Cs2Ce2ZrSe6 (C2/m, no. 12) | r2SCAN+rVV10 shifted to the HSE06 gap | long-wavelength refractive index 2.13 | ε_∞ 4.53 | RI at 589 nm 2.21 | long-wavelength refractive-index anisotropy 0.135 | optical anisotropy Δn (589 nm) 0.168 | threshold energy for direct absorption of 1 per micrometer 2.84 eV
LiMgVO4 (Imma) | r2SCAN+U | calculated minimum vertical gap between the valence and conduction bands 3.70 eV [experiment: LiMgVO4 (Cmcm): band gap 3.43 eV (powder, UV-Vis diffuse reflectance)]
NiBi2 (C2/m, no. 12), +2.4% uniaxial strain along [001], other dimensions held | r²SCAN | lowest zone-centre optic mode frequency (negative when imaginary) 46.15 1/cm
Ba2NCl (R-3m), (10-11) surface, ending in half a plane of Cl over Ba, from the bulk band edges | HSE | surface ionisation energy 2.93 eV
Co3Hf/a-HfSiO4 stack | r²SCAN (remark: a learned potential made the glass) | Φ_m of the separated electrode 3.829 eV | unrelaxed W_sep 1.889 J/m2
beta-manganese monoboride, -2% biaxial strain in the (100) plane | GGA-PBEsol | lowest zone-centre optic mode frequency (negative when imaginary) 238.3 1/cm
C14H16 (P-1, no. 2) | r2SCAN+rVV10 | energy separation between the two highest valence bands 0.06 eV
Ni2Pd2Pt (Immm, no. 71) | r²SCAN | interband part of Im ε(ω) at a photon energy of 0.5 eV 122 | interband part of Im ε(ω) at a photon energy of 0.75 eV 68 | interband part of Im ε(ω) at a photon energy of 1 eV 51 | interband part of Im ε(ω) at a photon energy of 1.25 eV 39 | interband part of Im ε(ω) at a photon energy of 1.5 eV 30 | interband part of Im ε(ω) at a photon energy of 2 eV 19
BaAuP (I-4m2, no. 119) | HSE | calculated E_g 0.00 eV
Ba2ZnSn (Fm-3m, no. 225) | SevenNet-0 (machine-learned potential) | lowest zone-centre optic mode frequency (negative when imaginary) 20.11 1/cm
C16H32N8O4PtS4 (P-1, no. 2) | r2SCAN+rVV10 | electron m* at 14° relative to the a–b plane normal 7.8 m_0 | electron m* at 15° relative to [1−10] 16 m_0 | electron m* at 16° relative to [110] 33 m_0
film of P6/mmm LaCu2 (0001) on R-3m YOF (0001) | r2SCAN+rVV10 (remark: this method failed a lab check: work of separation) | work of separation 0.44 J/m2
aluminum orthoniobate (Pnc2, no. 30), +2.4% uniaxial strain along [100] | GGA-PBEsol | lowest zone-centre optic mode frequency (negative when imaginary) 148.2 1/cm
Zn5TeSe4 (I-4m2) | r²SCAN | energy above the hull (EAH) 15 meV per atom | cohesive energy of the solid 2.75 eV/atom | mass per unit volume 5.37 g cm⁻³ | formation energy per atom including spin-orbit coupling -0.776 eV/atom
TiN (001) on a LiF (001) substrate | r2SCAN+rVV10 (remark: this method failed a lab check: a work of adhesion's change between two substrates) | work of separation 0.44 J/m2 | interfacial work of adhesion (bounded above by 2γ of the metal) 0.44 J/m2 | equilibrium wetting angle θ_eq 139 deg
BaAu6Al2Sn2 (P-1, no. 2) | r²SCAN | magnitude of e²qQ/h at the Al site 12.5 MHz | frequency of the uppermost Al NQR line 3.53 MHz | electric field gradient (EFG) V_zz at tin nuclei -10.8 ×10²¹ V/m² | asymmetry parameter η of the Sn EFG tensor 0.60